DFT results

Formula & Space group & measured & Theory & Remark & Result \\
\hline
GaZn2CuSe4 & I-4 & - & DD-r2SCANH with spin-orbit coupling & - & calculated band gap E_g 1.7 eV \\
Pb3BeS4 & I-42m & - & vdW-DF2 & - & ΔE_f -0.7 eV atom⁻¹ \\
Sn3Pd12W & P4/mmm & - & r²SCAN & - & magnitude of m_s(W) with SOC 0.43 μB; total spin magnetic moment with spin-orbit coupling 0.61 μB per formula unit \\
PtS2 monolayer supported on HfN (100) & - & - & r2SCAN+rVV10 & the sheet didn't stay whole & ideal work of separation (unrelaxed) 2.662 J m⁻²; equilibrium interlayer distance d_eq 2.543 Å; contact work function 2.253 eV; vacuum level change (sheet-covered minus bare surface) 2.926 eV \\
Ag5Ba & F-43m & - & r²SCAN & - & interband part of Im ε(ω) at a photon energy of 3 eV 5.6; interband part of Im ε(ω) at a photon energy of 5 eV 4.5 \\
Mg3Pt4Ge4 & Immm & - & r²SCAN & - & real part of the dielectric function at 633 nm -4.0; ε″(633 nm) 19 \\
VMnBiO5 & P-1 & - & r2SCAN+U & - & wavenumber shift per unit pressure of the highest-lying mode -3.9 cm-1/GPa; mode Grüneisen parameter γ of the highest optical phonon -0.23; min. Grüneisen γ (modes ≥ 50 cm-1) -0.25; bulk modulus 51 GPa \\
InAlHg4Sr2Si2 & C2 & - & PET-MAD-S 1.6 (machine-learned potential) & - & mean atomic volume 24 A^3/atom \\
IrRu5Ti2 & Amm2 & - & GGA-PBEsol & - & Debye temperature (elastic) 414.8 K \\
ZrHfCSb & P63mc & - & GGA-PBEsol & - & compression modulus 149 GPa \\
mercurous tellurite (Hg2TeO3) & Pma2 & volume = 19.69 Å³/atom (diffraction) & r2SCAN+rVV10 & - & mean atomic volume 19 A^3/atom \\
C20H30N4O10 & P-1 & - & r2SCAN+rVV10 & - & effective mass of conduction electrons along a direction inclined 20° to the reciprocal lattice vector a* 8.5 m0; electron effective mass along a direction 9° from [001] 11 m0; effective mass of electrons (9° from the normal to the a–c plane) 26 m0 \\